tetragonal zirconia [P4/n] / r2SCAN meta-GGA / distance to the next valence band: 0.00 eV
paraelectric lithium niobate [R-3c] / r2SCAN meta-GGA / density: 4.62 g/cm³ / energy above competing phases: 32 meV/atom / cohesive energy: 6.07 eV/atom [experiment: LiNbO3 (R3c): density 4.64 g/cm³ (298 K)]
orthorhombic SrAu2PdGe [Imm2] / PET-MAD-S 1.6 (machine-learned potential) (remark: doubtful: it relaxed to a cell whose proportions differ from the given one's by over 8%) / lowest optical phonon at the zone centre (negative if imaginary): 31.02 cm⁻¹
triclinic CsCuCl6 [P-1] / r²SCAN+rVV10 / volume: 28.6 Å³ per atom
cubic PbTiSe3 [Pm-3m] / TASK / density of states within about 0.2 eV of the Fermi level: 0.283 states/eV per atom
a-Zr18.8Si18O42.3N20.9 / r²SCAN+rVV10 (remark: a learned potential made the glass) / Cahill-Pohl minimum thermal conductivity at 300 K: 1.2 W/(m K) / Cahill-Pohl minimum thermal conductivity at high temperature: 1.4 W/(m K) / longitudinal speed of sound: 6.54 km/s / transverse speed of sound: 3.49 km/s
alpha-polonium / r²SCAN+rVV10 / interband ε2 (0.5 eV): 9.9 / interband ε2 (0.75 eV): 2.6 / interband ε2 (1 eV): 1.1 / interband ε2 (1.25 eV): 0.55 / interband ε2 (1.5 eV): 0.32 / interband ε2 (2 eV): 0.14
orthorhombic CsCe2CuTeSe3 [Cmcm] / r²SCAN+rVV10 / formation energy: -1.69 eV per atom
Na8OBr3Cl3 [R-3m] / r²SCAN+SOC / valence spin splitting: 0.00 meV / valence spin splitting coefficient α: 0.00 eV Å / conduction spin splitting: 0.00 meV / conduction spin splitting coefficient α: 0.00 eV Å
monoclinic Rb2AgPa2Se6 [C2/m] / r²SCAN+rVV10 / nearest neighbours (Pa–Se): 2.80 Å / nearest neighbours (Ag–Se): 2.96 Å / nearest neighbours (Rb–Se): 3.40 Å
BaNi8P4 [I4/m] / r2SCAN meta-GGA / bulk modulus: 154 GPa
monoclinic Sr6Sb2AsP [P2_1/c], 300 K / r²SCAN+rVV10 / cubic forces at classical thermal displacements percent of harmonic: 19 / four phonon percent of heat carrying phonons scattering: 21 / tunnelling percent of conductivity: 29
monoclinic LaCF [C2/m] / r2SCAN meta-GGA / resistivity times mean free path along worst axis: 248 ×10⁻¹⁶ Ω m²
monoclinic C16H14CaN2O4 [C2/c], (110) facet, top layer a half layer of H, then H, from the bulk band edges / HSE06 hybrid DFT / surface electron affinity: 2.26 eV
YB6(111) [Pm-3m] grown on MgPSe3(0001) [R-3] / r²SCAN+rVV10 (remark: this method failed a lab check: work of separation) / work of separation: 0.29 J/m²
orthorhombic Y5Rh2Te2 [Cmce] / r²SCAN+rVV10 / plasma frequency: 1.48 eV / rms Fermi velocity: 2.22 ×10⁵ m/s / resistivity times mean free path: 55.7 ×10⁻¹⁶ Ω m² / lowest plasma frequency: 1.02 eV / highest plasma frequency: 1.71 eV / resistivity times mean free path along best axis: 44.6 ×10⁻¹⁶ Ω m²
tetragonal Cs2HgSiTe4 [I-42m] / GW (G0W0@r²SCAN) / calculated band gap: 2.18 eV
monoclinic Mg2HgZnTe4 [Pm], neutral Vac_Te (next to 1 Hg and 3 Mg), calculated in a cell of 32 atoms / r2SCAN meta-GGA / mean outward shift of the defect site's first shell of neighbours: -0.284 Å / largest shift of a host atom: 1.652 Å
filled skutterudite CaRu4P12 / r2SCAN meta-GGA / permittivity at 633 nm (ε1): 15 / permittivity at 633 nm (ε2): 3.7
monoclinic CuMg23Cd7GaO32 [Cm], (100) facet / r2SCAN meta-GGA (remark: may be polar) / surface energy: 1.26 J/m²
RuS [P4/nmm] / r²SCAN+rVV10 / interband ε2 (0.5 eV): 5.4 / interband ε2 (0.75 eV): 4.1 / interband ε2 (1 eV): 7.3 / interband ε2 (1.25 eV): 8.0 / interband ε2 (1.5 eV): 8.1 / interband ε2 (2 eV): 13
triclinic C7H10O5 [P1] / r2SCAN meta-GGA (remark: doubtful) / mean electron effective mass: 4.84 electron masses
cubic Cu7Zn [Fm-3m] / r2SCAN meta-GGA / states at the Fermi level: 0.30 per eV per atom
tetragonal BaSn2Ge2 [I4/mmm] / r2SCAN meta-GGA / colour CIELAB (L*): 83 / colour CIELAB (a*): 1 / colour CIELAB (b*): 1 / colour CIELAB (C*): 1
trigonal Co2CdGe2 [P-3m1] / r2SCAN meta-GGA / density of states within about 0.2 eV of the Fermi level: 0.805 states/eV per atom
monoclinic Sn2PtS6 [C2/m] / SevenNet-l3i5+D3(BJ) (machine-learned potential) / formation energy: -0.50 eV per atom
orthorhombic bismuth thiophosphate [Ibca] / r²SCAN+rVV10 / formation energy: -0.39 eV per atom
U3Si [I4/mmm] / r²SCAN+SOC / volume: 19.1 Å³ per atom [experiment: U3Si (Pm-3m): volume 20.52 Å³/atom (diffraction)]
orthorhombic Mg3Pd2Au3 [Pmmm] / r2SCAN meta-GGA / colour CIELAB (L*): 83 / colour CIELAB (a*): -2 / colour CIELAB (b*): 8 / colour CIELAB (C*): 8
orthorhombic LiNb2O5 [Cmcm], (100) facet / r2SCAN meta-GGA / work function: 3.73 eV
In4Ga2P3As3 [P3m1] / DFT (PBEsol) / lowest optical phonon at the zone centre (negative if imaginary): 30.83 cm⁻¹ / mean lattice thermal conductivity at 300 K: 14.89 W/(m K) / lattice thermal conductivity across the c axis at 300 K: 16.73 W/(m K) / mean lattice thermal conductivity at 300 K with a single isotope of each element: 14.98 W/(m K)
tetragonal SrAuIn3 [I4mm] / r2SCAN meta-GGA / absorption of a small sphere in water (400 to 700 nm): 15 μm²/μm³ / absorption of a small sphere in water (700 to 1350 nm): 5.8 μm²/μm³